Task: estimate the GGA-PBE result for MgGeN2 in R-3m (-0.8% uniaxial strain along [0001]).
Answer: volume per atom 10 Å³ per atom

Q: What does r2SCAN+rVV10 give for ErOCl in R-3m?
A: The volume per atom is 19 Å³ per atom.

Q: What does PET-OMat-S (machine-learned potential) give for LaPt2B2C in I4/mmm?
A: The volume per atom is 14 Å³ per atom.

Q: What does GGA-PBE give for Rb5GaSe4 in P21/m?
A: The volume per atom is 39 Å³ per atom.

Q: What does PET-OMAD-S (machine-learned potential) give for MoCu in P4/mmm?
A: The volume per atom is 13 Å³ per atom.

Q: What does r²SCAN give for AcRh3B in Pm-3m?
A: The volume per atom is 16 Å³ per atom.

Task: estimate the r²SCAN result for CoRhGe2 in P21/m.
Answer: volume per atom 14 Å³ per atom

Task: estimate the GGA-PBE result for PdFeCoNi in Pmmm.
Answer: volume per atom 12 Å³ per atom

Q: What does GGA-PBE give for AlB2-type TaB2 in P6/mmm?
A: The volume per atom is 9 Å³ per atom.
Experimentally, it has a volume of 8.93 Å³/atom (diffraction).

Q: What does PET-OMat-S (machine-learned potential) give for B2 CoAl (-1.6% (001) biaxial strain)?
A: The volume per atom is 11 Å³ per atom.

Task: estimate the Stillinger-Weber (force field) result for wurtzite CdSe in P63mc.
Answer: volume per atom 28 Å³ per atom
Measurements on CdSe (P63mc) find a volume of 28.05 Å³/atom (diffraction).

Task: estimate the WC result for β-SnTe.
Answer: volume per atom 32 Å³ per atom
In the lab, it shows a volume of 31.55 Å³/atom (diffraction).

Task: estimate the GGA-PBEsol result for Sr2ClF3 in Pn-3m.
Answer: volume per atom 19 Å³ per atom

Q: What does r2SCAN+D4 give for LiOCN in R3m?
A: The volume per atom is 11 Å³ per atom.

Task: estimate the GGA-PBE result for cubic BaTiO3 in Pm-3m.
Answer: volume per atom 13 Å³ per atom
Measurements on it find a volume of 12.87 Å³/atom (diffraction).

Q: What does GGA-PBEsol give for HfSiC2 in P-4m2?
A: The volume per atom is 13 Å³ per atom.